zinc-blende ZnSe (F-43m): calculated and measured properties

Volume: calculated: r²SCAN 22.73 Å³/atom; PBEsol+D3 21.65 Å³/atom; LAK 23.78 Å³/atom; PBE0 23.11 Å³/atom; PBEsol+D3(BJ)+SOC 21.76 Å³/atom; optB88-vdW 23.83 Å³/atom; PBE+D3(BJ) 22.63 Å³/atom; r2SCANh 22.73 Å³/atom; HSE 23.18 Å³/atom; GGA-PBE 23.59 Å³/atom; AM05 22.6 Å³/atom; PET-MAD (a learned potential that was trained on r2SCAN), at its own relaxed structure and not DFT's 22.74 Å³/atom; GGA-PBEsol 22.4 Å³/atom; rSCAN 22.61 Å³/atom | expt.: 22.76 Å³/atom (diffraction)
Transverse speed of sound: calculated: r²SCAN 2.41 km/s; rev-vdW-DF2 2.248 km/s; WC 2.305 km/s; Stillinger-Weber (force field) 2.261 km/s; PET-OMat-S+D3(BJ) (machine-learned potential) 2.276 km/s; MACE-MPA-0 (machine-learned potential) 2.287 km/s; PBE+D3(BJ) 2.274 km/s; GGA-PBE 2.31 km/s; PBE+D3 2.308 km/s; MACE-MPA-0+D3(BJ) (machine-learned potential) 2.251 km/s; GGA-PBEsol 2.321 km/s; DFT-LDA 2.365 km/s; SevenNet-0+D3(BJ) (machine-learned potential) 2.064 km/s; PBEsol+D3(BJ) 2.033 km/s | expt.: 2.46 km/s
Heat capacity at 300 K: calculated: DFT-LDA 47.32 J/(K mol ZnSe); GGA-PBEsol 47.54 J/(K mol ZnSe); r²SCAN 47.6 J/(K mol ZnSe); PBEsol, quasi-harmonic to first order, at constant pressure 47.6 J/(K mol ZnSe); PBEsol, quasi-harmonic to first order, at constant pressure, with the electrons' part, if any 47.6 J/(K mol ZnSe); PET-OMAD-S (machine-learned potential) 47.54 J/(K mol ZnSe); a learned potential, quasi-harmonic to first order, at constant pressure, without any electrons' part, on a structure that the potential relaxed and DFT didn't 47.4 J/(K mol ZnSe); GGA-PBE 47.88 J/(K mol ZnSe); r2SCAN, quasi-harmonic to first order, at constant pressure, with the electrons' part, if any 47.6 J/(K mol ZnSe); r2SCAN+rVV10, quasi-harmonic to first order, at constant pressure, with the electrons' part, if any 47.6 J/(K mol ZnSe) | expt.: 49 J/(mol K) (heat capacity, sphalerite); 50 J/(mol K) (heat capacity, 298 K, experimental value from handbooks); 48.4 J/(mol K) (heat capacity, Kodak Irtran 4)
Lattice constant a: calculated: DFT-LDA 5.565 Å; rVV10 5.763 Å; revTPSS 5.679 Å; GGA-PBEsol 5.636 Å; AM05 5.654 Å; r²SCAN 5.665 Å; HSE 5.701 Å; LAK 5.749 Å; GGA-PBE 5.736 Å; RPBE 5.808 Å; OFR2 5.63 Å; BLYP 5.843 Å; revPBE 5.787 Å; PBE0 5.697 Å | expt.: 5.669 Å (cubic); 5.67 Å (zincblende, 300 K)
Pressure slope of the gap: calculated: r²SCAN 65.9 meV/GPa | expt.: 70 meV/GPa (zincblende, direct gap)
C12: calculated: MACE-MPA-0+D3(BJ) (machine-learned potential) 55.22 GPa; r²SCAN 52.96 GPa; PET-OMAD-S (machine-learned potential) 50.92 GPa; PET-OMat-S+D3(BJ) (machine-learned potential) 51.99 GPa; optB88-vdW 47.6 GPa; RPBE 39 GPa; PBE+D3(BJ) 51.76 GPa; HSE06+D3 57.1 GPa; GGA-PBEsol 53.51 GPa; revTPSS 49.8 GPa; optB86b-vdW 49.6 GPa; GGA-PBE 45.32 GPa; PBE0 50.4 GPa; DFT-LDA 58.9 GPa | expt.: 52.4 GPa (zinc blende); 48.81 GPa (cubic, single crystal, 298 K); 48.8 GPa (cubic ZnS structure)